Calculated properties

ZrPb (#63) by TM (remark: doubtful: it includes the strain energy of another functional's geometry) => enthalpy of formation -0.15 eV per atom
Ti5MoFe4 (#123) by r²SCAN => PDOS(EF) of titanium 3d orbitals per eV per atom of Ti 0.31, PDOS(EF) of molybdenum 4d orbitals per eV per atom of Mo 1.30, PDOS(EF) of iron 3d orbitals per eV per atom of Fe 0.23
PrCd(110) (Pm-3m)/BAs(110) (F-43m) junction by r²SCAN+rVV10 => shortest interatomic distance across the interface 2.53 Å, potential step due to the interface dipole -1.70 eV
Ag(C2H6N2S)(CN) (#2) by r²SCAN+rVV10 => electron effective mass mn* (density of states) 3.0 m_0, effective density of states for electrons at T = 300 K 1.3e+20 per cm³, energy separation between the two lowest conduction bands 0.26 eV, effective mass (holes) 1.8 m_0, m*_DOS,h 3.9 m_0, effective density of states in the valence band at 300 K 1.9e+20 per cm³
Ba(BrO3)2·H2O (#15) by r²SCAN => elastic stiffness constant C11 57.1 GPa, elastic stiffness constant C12 24.0 GPa, elastic stiffness constant C13 22.1 GPa, elastic stiffness constant C22 42.1 GPa, elastic stiffness constant C23 25.7 GPa, elastic stiffness constant C33 83.0 GPa
Ca2Rh2Al (#71) by r²SCAN => unscreened intraband plasma energy 4.86 eV, lowest of the three principal unscreened plasma energies 3.52 eV, energy of the lowest plasmon mode 8.25 eV, solar-weighted absorptance of an optically thick sample 46 %, visible transmittance T_vis at a film thickness of 10 nm 35 %, spectral width of the hyperbolic regime 0.31 eV
KCoF3 (#123) by r²SCAN => cell volume per atom 13.1 Å³/atom; vs lab value: KCoF3 (Pm-3m): volume 13.49 Å³/atom (diffraction)
NaPrTe2 (#227), point defect N_Te, in the growth environment that most promotes this defect by r²SCAN+rVV10 with HSE06 band edges => formation energy at the VBM for charge state +1 2.23 eV, formation energy at the VBM for charge state 0 2.11 eV, formation energy at the VBM for charge state -1 2.16 eV
Ag2Bi2S3Cl2 (#2) by r²SCAN => E(VB) − E(VB−1) 0.01 eV
MnFeCo2 (#123) by r²SCAN => ε2 at 3 eV excluding the intraband (Drude) term 20, ε2 at 5 eV excluding the intraband (Drude) term 6.0
W2Co3P (#194) by r²SCAN => shear modulus G 181 GPa, E 458 GPa
W3NiP4 (#6) by r²SCAN => g(EF) 0.59 per eV per atom
WGeAs (C2/m) by r²SCAN => mean W Bader volume 15.5 Å³, mean Ge Bader volume 17.1 Å³, mean As Bader volume 18.0 Å³
OsRuP4 (#10), point defect Co_Ru, 1 out of 8 by rMS-RPBEl (remark: doubtful: it includes the strain energy of another functional's geometry) => substitution energy 0.65 eV
LaSiTe3 (#162) by MACE-MPA-0+D3(BJ) (machine-learned potential) => enthalpy of formation -0.75 eV per atom
NaBaFe3O6(1 1 1) slab (#206) by r²SCAN+U (remark: may be polar) => surface energy 0.75 J/m2
K2Pt(PO4)2 (#147) by r²SCAN => electron effective mass mn* (density of states) 34 m_0, effective density of states for electrons at T = 300 K 4.9e+21 per cm³, energy separation between the two lowest conduction bands 0.00 eV, effective mass (holes) 11 m_0, m*_DOS,h 18 m_0, effective density of states in the valence band at 300 K 2e+21 per cm³
Y3AgSn3 (#12) by r²SCAN => elastic stiffness constant C46 0.4 GPa
CuScS2 (#12) by r²SCAN => electron occupation of the 3d subshell per copper atom 9.7, centroid of the occupied Cu 3d PDOS (E_VBM = 0) -2.18 eV, electron occupation of the 3d subshell per scandium atom 1.7, electron occupation of the 3p subshell per sulfur atom 4.9, centroid of the occupied S 3p PDOS (E_VBM = 0) -3.64 eV
DyNi2Si2 (I4/mmm) by r²SCAN => optical dielectric constant (real part, 633 nm) -1.6, imaginary relative permittivity (2nk) at 633 nm 9.8
ordered MoS1.75Te0.25 (#160) by PET-OMat-S (machine-learned potential) => cell volume per atom 19.6 Å³/atom
Tl3Sc2CrSe6 (C2/m) by r²SCAN+rVV10 => hole effective mass mh* normal to the (001) plane 0.14 m_0, a-axis hole effective mass 0.55 m_0, b-axis hole effective mass 0.56 m_0
Ti2CoGa3 (#123) by HSE => calculated energy band gap 0.00 eV
Co3CrSe4 (#215) by r²SCAN => elastic stiffness constant C11 67.6 GPa, elastic stiffness constant C12 20.1 GPa, elastic stiffness constant C44 23.9 GPa